First-principles data

- V5Mo4Au (P4/mmm, No. 123): DFT (r2SCAN) computed band-gap energy 0.00 eV
- Sc3PTe2 (C2/m, No. 12): hybrid DFT (HSE06) computed band-gap energy 0.00 eV
- Fe2Rh5Ge (Pbam), (031) surface: DFT (r2SCAN) E_surf 2.18 J m-2
- SrGa2Ge2 (Pnma, No. 62): DFT (r2SCAN) average interband contribution to Im(ε) in the 800–2500 nm range 10
- Li2BiAsO6 (C2, No. 5): DFT (r2SCAN) (remark: doubtful) hole effective mass m_h* harmonically averaged over directions 3.038 m₀
- CePtSn (Pnma, No. 62): DFT (r2SCAN) V/N 23.4 Å3/atom; vs experiment: CePtSn (Pna21): volume 23.07 Å³/atom (diffraction)
- Sr2PtCu3 (R-3m, No. 166): MACE-MPA-0 (machine-learned potential) elastic constant C44 25.41 GPa, ν_H 0.331, polycrystalline longitudinal sound velocity 3.474 km/s, transverse elastic wave velocity in the polycrystal 1.746 km/s, Debye temperature Θ_D from the average sound velocity 217.0 K
- TiCu3Au2 (P-62m, No. 189): DFT (r2SCAN) (remark: the magnetic order is undecided) magnetic moment 0.05 μ_B/atom